Formula, Space group, experiment, Theory, Result
TiRhGa, P-62m, -, r²SCAN, field gradient Vzz (Ti) -1.28 ×10²¹ V/m²; field gradient's asymmetry (Ti) 0.18; quadrupole coupling size (Ti) 7.67 MHz; highest NQR line (Ti) 1.64 MHz; field gradient Vzz (Ga) 8.07 ×10²¹ V/m²; field gradient's asymmetry (Ga) 0.06
Ni3V2O8, Cmce, "ordered moment 2.4 μB (single crystal, for Ni, 0.1 K, single-crystal neutron diffraction)", r2SCAN+rVV10, largest spin moment on one atom 1.635 μB
BaNiNpO6, C2, -, r2SCAN+U, mean on site force constant (Ba) 81 N/m; mean on site force constant (Ni) 325 N/m; mean on site force constant (Np) 732 N/m; mean on site force constant (O) 167 N/m
Hf3TiAs4, P3m1, -, r²SCAN, plasma frequency 2.73 eV; rms Fermi velocity 3.94 ×10⁵ m/s; resistivity times mean free path 28.2 ×10⁻¹⁶ Ω m²; lowest plasma frequency 1.99 eV; highest plasma frequency 3.04 eV; resistivity times mean free path along best axis 23.4 ×10⁻¹⁶ Ω m²